First-principles data

formula  space group  system  functional  remark  result  experiment
KAgO2  Cmcm  -  Slack's formula on r2SCAN+rVV10's elastic constants  -  κ_lat at 300 K from Slack's equation 0.7 W/m·K  -
Rb4Pb3Sn  P-43n  -  r2SCAN+rVV10  -  shear modulus 6 GPa; E 16 GPa  -
B8Se12S3I6  P21/m  -  r2SCAN+rVV10  -  wavenumber of the lowest optical phonon at the Γ point 5 1/cm; maximum phonon frequency ω_max at Γ (with NAC) 959 1/cm  -
Ac2MnPoO6  Fm-3m  -  PBE+U  -  magnetization M 0.00 μB per atom  -
CsBi(SO4)2  R-3  -  r2SCAN+rVV10  -  magnetization M 0.00 μB per atom  -
NaCuThTeS2  Cmcm  -  r2SCAN meta-GGA  -  formation energy from the elements -1.43 eV per atom  -
Ni2Ir2Pt  I4/mmm  -  r2SCAN meta-GGA  -  average volume per atom 13.1 Å³ per atom  -
Be(N3)Cl  C2/m  -  r2SCAN+rVV10  -  computed Eg 4.82 eV  -
Rh2PbBi  P-6m2  -  r2SCAN meta-GGA  -  average volume per atom 20.8 Å³ per atom  -
AgSn3  I4/mmm  -  PET-OMat-S (machine-learned potential)  -  shear modulus (VRH average) 5.12 GPa; Hill-averaged Young's modulus 14.91 GPa; single-crystal elastic constant C11 62.08 GPa; single-crystal elastic constant C12 54.40 GPa; single-crystal elastic constant C13 52.01 GPa; single-crystal elastic constant C33 58.87 GPa  -
CuTi3S6  P-3m1  -  r2SCAN meta-GGA  -  ρ 3.66 g/cm³; E_compound − E_competing phases 73 meV per atom; energy of cohesion 4.89 eV per atom; total density of states (TDOS) at EF 0.41 per eV per atom  -
(11-20)-oriented ordered Mg0.5Zn0.5Se surface  P3m1  film thickness 6.2 Å  revPBE+D3  doubtful: it includes the strain energy of another functional's geometry  surface formation energy 0.63 J/m²  -
CoBe3Al2  R3m  -  r2SCAN meta-GGA  -  magnetization M 0.00 μB per atom  -
LiCuS4  P2/m  -  r2SCAN meta-GGA  -  computed Eg 0.00 eV  -
Hg2Au7I11  C2  -  DFT (PBE)  -  formation energy from the elements -0.13 eV per atom  -
HoZrN2  R-3m  -  r2SCAN meta-GGA  4f moments left out  magnetization M 0.00 μB per atom  -
TaNbC2  P-3m1  -  DFT (PBEsol)  -  formation energy from the elements -0.28 eV per atom  -
Ca3WO6  P21/c  -  HSE06 hybrid DFT  -  formation energy from the elements -2.85 eV per atom  formation enthalpy = -2930 kJ/mol (298 K, thermochemical tables)
rock-salt barium monoselenide  Fm-3m  -  HSE06@PBE  -  computed Eg 2.71 eV  band gap = 3.42 eV (NaCl type, single crystal, 2 K, indirect, X conduction band to Gamma valence band)
CoNi3GeSi3  Pm  -  GFN1-xTB (tight binding)  doubtful: it relaxed to a cell whose proportions differ from the given one's by over 8%  shear modulus (VRH average) 42.73 GPa; Hill-averaged Young's modulus 113.1 GPa  -
Sr2MgMn2P2O2  I4/mmm  u: 6.5, double counting: following, kelvin: 600  PBEsol+DMFT at 600 K with U = 6.5 eV  -  magnetic-ion share of the DMFT DOS at the gap edge where that share is smaller (0 if gapless or if a wide band sets the gap) 40 %  -
MoSeTe  Cm  ultrathin sheet, 1-layer slab  PET-OMAD-S+D3(BJ) (machine-learned potential)  -  energy of cleavage 0.87 J/m²  -
Cs2TiTe3  Cmcm  -  DFT (PBE)  -  average volume per atom 53.4 Å³ per atom  -
OsAl3  P63/mmc  -  r2SCAN meta-GGA  -  formation energy from the elements -0.52 eV per atom  -
YPt2In  Fm-3m  -  r2SCAN meta-GGA  -  solar absorption efficiency of a flat surface 27 %; LSPR quality factor −ε′/ε″ (λ = 633 nm) 2.10; optical reflectivity at a wavelength of 633 nm 79 %; visible light transmission (VLT) at 10 nm film thickness 58 %; polarised reflectance contrast ΔR at 633 nm 0 points; Ep,mid/Ep,max of the three principal plasma energies 1  -
face-centered cubic platinum  -  -  PW91  -  electronic density of states near the Fermi level (within about 0.2 eV) 1.913 states/eV per atom; average Fermi velocity 4.018 10⁵ m/s  -
TaReO6  C2/m  -  r2SCAN+rVV10  -  magnetization M 0.00 μB per atom  -
ordered Sc0.5In0.5N  R-3m  -  mBJ  -  me* 0.86 m_0  -
VRh  Cmmm  -  r2SCAN+rVV10  -  magnetization M 0.00 μB per atom  -
K2TaSbO6  P23  -  r2SCAN meta-GGA  -  average volume per atom 15.1 Å³ per atom  -
TiRuCN  P3m1  -  PET-OMat-S (machine-learned potential)  -  lowest Γ-point phonon frequency excluding acoustic modes (imaginary reported as negative) -77.83 1/cm  -
SrY3Te4  Pm-3m  -  r2SCAN meta-GGA  -  average volume per atom 30.8 Å³ per atom  -